formula  symmetry  system  theory  result  observed
BaTiO3  Cmc21  -  r²SCAN  high-frequency dielectric constant 5.16; lowest optical phonon frequency at Γ 37 cm-1; highest phonon frequency at Γ with the non-analytical term correction 790 cm-1; average frequency ω_avg of the polar lattice vibrations 72 cm-1  BaTiO3 (tetragonal perovskite, P4mm): electronic permittivity = 5.3 (single crystal, ellipsometry)
B2 ruthenium aluminide  Pm-3m  biaxial ε∥ = +0.5%, (110) plane  DFT-LDA  calculated VBM–CBM gap 0.0 eV  unstrained RuAl (Pm-3m): band gap = 0 eV (metallic, no gap)
lutetium technetium oxide (Lu5Tc2O12)  C2/m  -  r²SCAN  number of 2p electrons per oxygen atom in filled states 4.9; occupied O 2p band center relative to the valence band maximum -3.58 eV  -
potassium erbium double sulfate (KEr(SO4)2)  P2_1/c  -  r²SCAN  mean atomic volume 13 Å³ per atom  -
tin sesquioxide (Sn2O3)  R-3  substitutional C impurity at the O site  r²SCAN+rVV10 with HSE06 band edges  transition level ε(2−/−) measured from the VBM 1.68 eV; transition level ε(2−/−) measured down from the CBM 1.54 eV  -
Cd31SnSe24S8  Cm  (110) surface  r²SCAN  surface formation energy 0.3 J/m²  -
ThPaNi2As2  P-3m1  -  r²SCAN  interband ε2 at 0.5 eV 35; interband ε2 at 0.75 eV 17; interband ε2 at 1 eV 18; interband ε2 at 1.25 eV 20; interband ε2 at 1.5 eV 21; interband ε2 at 2 eV 18  -
calcium tantalum oxide (Ca3Ta2O8)  Cmce  -  r²SCAN  average vibrational frequency of the calcium atoms 228 cm-1; average vibrational frequency of the tantalum atoms 183 cm-1; average vibrational frequency of the oxygen atoms 434 cm-1  -
InGaP (In content 50%)/GaAs, coherently strained to (001)-oriented AlP0.75Sb0.25  -  -  HSE06 + spin-orbit coupling  electron barrier from the first layer into the second layer -0.169 eV; hole barrier from the first layer into the second layer -0.463 eV; calculated band gap Eg of the first layer 1.95 eV; calculated band gap Eg of the second layer 1.32 eV  the interface of GaAs with Ga0.5In0.5P: conduction band offset = 80 meV (Ga0.5In0.5P's edge is the higher, composition x about 0.5, photoluminescence); the interface of In0.5Ga0.5P with GaAs: valence band offset = 0.24 eV (in size, capacitance profiling)
Cs2Cu2Si8O19  P21/m  -  r²SCAN+U  mean Bader atomic volume of cesium 37.1 Å3; mean Bader atomic volume of copper 14.6 Å3; mean Bader atomic volume of silicon 2.8 Å3; mean Bader atomic volume of oxygen 18.1 Å3  -
Ca-Pd-In compound Ca2PdIn3  Pmm2  -  r²SCAN  plasma energy ħω_p 5.09 eV; RMS Fermi velocity 7.97 ×10⁵ m/s; resistivity–mean free path product (ρλ) 16.0 ×10⁻¹⁶ Ω m²; plasma frequency along the direction where it is lowest 3.82 eV; ħω_p (max) 6.56 eV; resistivity × MFP along the best axis 10.6 ×10⁻¹⁶ Ω m²  -
Mg-Zr-Pt compound Mg2ZrPt3  P-3m1  -  r²SCAN  optical reflectivity R at 450 nm 40 %; optical reflectivity R at 550 nm 52 %; optical reflectivity R at 633 nm 66 %; optical reflectivity R at 650 nm 68 %  -
CaScTiIr2  I-4m2  -  r²SCAN  C11 145 GPa; C12 99.7 GPa; C13 95.0 GPa; C33 211 GPa; C44 30.7 GPa; C66 60.4 GPa  -
titanium molybdenum carbide (Ti3MoC4)  P6_3/mmc  (10-11) facet  r²SCAN  surface formation energy 3.0 J/m²  -
tantalum aluminum germanide (Ta2Al5Ge5)  Cmcm  -  r²SCAN  average interband ε₂ between 800 and 2500 nm 34  -
ThCsS2F  P2_1/m  -  r²SCAN+rVV10  calculated Eg (direct) 3.35 eV; calculated band gap with SOC 3.34 eV  -
boron oxide (B2O3)  R-3c  (0001) facet  r²SCAN  E_vac − E_VBM 7.5 eV  -
AlRbSbH  R3m  -  GGA-PBEsol  enthalpy of formation -0.3 eV per atom  -
ScAgP2S6  P-31c  substitutional As impurity at the S site  r²SCAN+rVV10 with HSE06 band edges  number of unpaired electrons (q = +1) 0.00; number of unpaired electrons (q = 0) 1; number of unpaired electrons (q = -1) 0.00  -
Ba2PdP2O8  C2/m  p-type transport  HSE06 + spin-orbit coupling  maximum power factor divided by relaxation time at 300 K 13 ×10¹⁰ W/(m K² s); maximum power factor divided by relaxation time at 600 K 16 ×10¹⁰ W/(m K² s); maximum power factor divided by relaxation time at 900 K 17 ×10¹⁰ W/(m K² s)  -
Ni3Pt0.75Al0.25  Pm-3m  random substitutional alloy  r²SCAN  enthalpy of formation -0.2 eV per atom  -
calcium tin sulfide (Ca2SnS4)  Pbam  -  r²SCAN  electron DOS effective mass 0.37 m₀; conduction-band effective DOS at 300 K 5.6e+18 per cm³; ΔE to next CB 1.48 eV; effective hole mass 1.4 m₀; hole DOS mass mdh 3.0 m₀; effective density of states in the valence band at 300 K 1.3e+20 per cm³  -
InAgCsFrCl6  F-43m  -  PET-MAD-S 1.6 (machine-learned potential)  mean atomic volume 29 Å³ per atom  -
La-Ir-Sn compound LaIr2Sn2  P4/nmm  -  r²SCAN  plasma energy ħω_p 3.71 eV; RMS Fermi velocity 4.74 ×10⁵ m/s; resistivity–mean free path product (ρλ) 17.9 ×10⁻¹⁶ Ω m²; plasma frequency along the direction where it is lowest 2.19 eV; ħω_p (max) 4.28 eV; resistivity × MFP along the best axis 13.7 ×10⁻¹⁶ Ω m²  -